Computed values

1. AgAu$_{7}$ (Fm$\bar{3}$m, #225): r²SCAN (remark: metallic, and in good metals electrons carry most of the heat) ratio of bulk modulus to shear modulus 6.91, compressional wave velocity 3.16 km/s, shear wave velocity 1.10 km/s, mean sound speed 1.25 km/s, Debye temperature T$_{D}$ 143 K, theoretical minimum κ$_{L}$ 0.44 W m-1 K-1
2. CaFe$_{2}$AsN (Cmcm, #63): r2SCAN with spin–orbit coupling Fe orbital magnetic moment (spin quantization axis along b) 0.063 μB, m$_{L}$(Fe) with spins along the a direction 0.032 μB
3. PtTe$_{2}$/GaN (000$\bar{1}$): r²SCAN areal energy density of the interface 1.59 J/m2
4. W$_{x}$Te$_{1-x}$S$_{2}$ (x = 0.872) (R3m, #160), randomly mixed alloy: r2SCAN+rVV10 (remark: The semilocal gap was 0.10 eV narrower at other k-points than at the end members' valleys, so the gap is too wide by about that) formation enthalpy -0.68 eV/atom
5. YFe$_{6}$Ga$_{6}$ (Immm, #71): r²SCAN F$_{vib}$ including zero-point energy at 50 K 34 meV/atom, F$_{vib}$ including zero-point energy at 100 K 32 meV/atom, F$_{vib}$ including zero-point energy at 200 K 16 meV/atom, F$_{vib}$ including zero-point energy at 298 K -11 meV/atom, F$_{vib}$ including zero-point energy at 600 K -135 meV/atom, F$_{vib}$ including zero-point energy at 1000 K -358 meV/atom
6. Sr$_{x}$Ca$_{1-x}$ZrO$_{3}$ (x = 0.5)/SrZrO$_{3}$, coherently strained to (001)-oriented PrScO$_{3}$: a dielectric-dependent hybrid with spin–orbit coupling valence band lineup (Sr$_{0.5}$Ca$_{0.5}$ZrO$_{3}$ measured from SrZrO$_{3}$) -0.0275 eV, calculated band gap E$_{g}$ of Sr$_{0.5}$Ca$_{0.5}$ZrO$_{3}$ 6.00 eV, calculated band gap E$_{g}$ of SrZrO$_{3}$ 5.88 eV
7. Pb$_{2}$Pr$_{4}$I$_{3}$ (P$\bar{3}$m1, #164): isotropic Eliashberg theory in r2SCAN isotropic Eliashberg T$_{c}$ 0.0 K
8. Ra2ScO3F (I4mm): r²SCAN Sc–O nearest-neighbor distance 2.01 Å, Sc–F nearest-neighbor distance 2.44 Å, Ra–O nearest-neighbor distance 2.78 Å, Ra–F nearest-neighbor distance 2.80 Å
9. tetragonal SrTiO$_{3}$, $\mathrm{Ag_{i}}$ migration, charge state +2, unpaired electrons: 1: RPA+ on r2SCAN's orbitals (remark: The program warned of lost_moment; this method missed its lab check) E$_{mig}$ for diffusion in three dimensions 2.07 eV
10. La$_{2}$NiAs$_{2}$ (I4/mmm, #139): HSE06 formation enthalpy -1.19 eV/atom
11. TlCrVI$_{6}$ (11$\bar{2}$0) (P312, #149), slab thickness = 10.6 Å: HISS maximum spin magnetic moment on a single atom 3.742 μB
12. RbV(HPO3)2 (Cmc21): r2SCAN+U and HSE06 frequency of the highest polar LO mode 2556 cm⁻¹
13. Ti$_{4}$Ni$_{3}$Rh (R$\bar{3}$m, #166): r²SCAN net magnetization 0.20 Bohr magnetons per atom
14. Ni$_{3}$Cu (P$\bar{6}$m2, #187): r²SCAN number of electrons in occupied 3d states per Ni atom 8.8, Ni 3d-band center vs. E$_{F}$ (occupied states) -2.23 eV, number of electrons in occupied 3d states per Cu atom 9.8, Cu 3d-band center vs. E$_{F}$ (occupied states) -2.93 eV
15. FeSn$_{2}$ (Fddd, #70): r²SCAN rigidity modulus 36.8 GPa, modulus of elasticity 95.4 GPa, ν 0.29, D$_{calc}$ 8.25 g cm⁻³, bulk modulus (K) 76.9 GPa, universal elastic anisotropy (A$_{U}$) 0.23
16. LaNbO$_{4}$ (I4$_{1}$/a, #88), T = 300 K: r²SCAN median mean free path of heat-carrying phonons 8.6 nm, median v$_{g}$ (heat carriers) 2.7 km/s, thermal-conductivity-weighted median phonon lifetime 2.7 ps
17. non-crystalline Si-Zr-O-N (cation ratio Si:Zr = 89:11, N/(N+O) = 0.2): r2SCAN+rVV10 (remark: a learned potential made the glass) Cahill-Watson-Pohl minimum thermal conductivity at T = 300 K 1.1 W m-1 K-1, Cahill–Pohl κ$_{min}$(T → ∞) 1.4 W m-1 K-1, longitudinal sound velocity 6.46 km/s, transverse sound velocity 3.72 km/s
18. PdSn6Bi2 (P-62m): r2SCAN+rVV10 (remark: elastically unstable) D$_{calc}$ 8.43 g cm⁻³
19. Sr$_{2}$MnRhO$_{6}$ (I4/m, #87): r2SCAN+U magnitude of e²qQ/h at the Mn site 5.19 MHz, highest nuclear quadrupole resonance frequency of manganese 1.56 MHz, V$_{zz}$ at the Rh nucleus 0.81 ×10²¹ V/m², quadrupole asymmetry parameter for rhodium 0.00
20. Nb$_{2}$WReTe$_{8}$ (Pmm2, #25): r²SCAN calculated bandgap energy 0.00 eV
21. PtS$_{2}$ (R$\bar{3}$m, #166), $\mathrm{Se_{S}}$, defect formation energy minimized over growth conditions: r2SCAN+rVV10 with HSE06 band edges formation energy with the Fermi level at midgap 0.07 eV
22. Tb$_{3}$WO$_{6}$(BO$_{3}$) (P6$_{3}$, #173), $\mathrm{Ce_{Tb}}$: r2SCAN with HSE06 band edges (remark: further charges may be stable) no-phonon line energy for hole trapping by the defect in charge state 0 3.01 eV, average vibrational quantum for hole capture by a center of charge 0 71 meV, emission peak energy for radiative hole capture in charge state 0 2.28 eV
23. h-ZrRuP (P$\bar{6}$2m, #189): PBEsol atomic volume 14.9 Å³/atom
24. Sc$_{2}$NbMn$_{5}$B$_{2}$ (P4/mbm, #127): r²SCAN Sc 3d projected DOS at the Fermi level (states/eV per Sc atom) 0.49, Nb 4d projected DOS at the Fermi level (states/eV per Nb atom) 0.36, Mn 3d projected DOS at the Fermi level (states/eV per Mn atom) 0.56, B 2p projected DOS at the Fermi level (states/eV per B atom) 0.13
25. MoTeSe/WSSe vdW heterojunction: r2SCAN+rVV10 with HSE06 band edges (remark: this method failed a lab check: barrier for holes) valence band lineup (WSSe measured from MoTeSe) 0.516 eV
26. amorphous ZrO2, Br on O's site, mean over sites: HSE06 (remark: this method failed its lab check; a learned potential made the glass; the carrier often lies away from the defect) (+1/-1) transition level above the valence band 4.51 eV, (+1/-1) transition level below the conduction band 0.70 eV
27. a-Fe–W–B (73 at.% Fe, 5 at.% W and 22 at.% B): r²SCAN (remark: a learned potential made the glass) phonon heat capacity C$_{v}$(500 K) in the harmonic approximation 0.447 J g⁻¹ K⁻¹, phonon heat capacity C$_{v}$(600 K) in the harmonic approximation 0.455 J g⁻¹ K⁻¹
28. tetragonal LaOF: HSE06+BSE (remark: doubtful) lowest direct exciton binding energy 1.053 eV, first bright exciton energy E$_{X}$ 5.502 eV, refractive index at 589 nm including excitonic effects 1.897
29. SnF$_{4}$ (I4/mmm, #139): optB86b-vdW atomic volume 13.4 Å³/atom; vs experiment: volume 13.01 Å³/atom (diffraction)
30. BaAlGeF (P4/nmm, #129): HSE06 with spin–orbit coupling undoped thermopower at 300 K with ∇T along a 16 μV K⁻¹, undoped thermopower at 600 K with ∇T along a 34 μV K⁻¹, undoped thermopower at 900 K with ∇T along a 39 μV K⁻¹
31. RhSbAs (P21/c), Rh vacancy: r2SCAN with HSE06 band edges (remark: further charges may be stable) no-phonon line energy for hole trapping by the defect in charge state -1 0.43 eV, reorganisation energy λ for hole capture by a centre of charge -1 0.03 eV, emission peak energy for radiative hole capture in charge state -1 0.40 eV, 300 K emission peak width (FWHM) for capture of a VBM hole by the -1 charge state 0.09 eV
32. HfTi5C2 (Pm): r²SCAN calculated bandgap energy 0.00 eV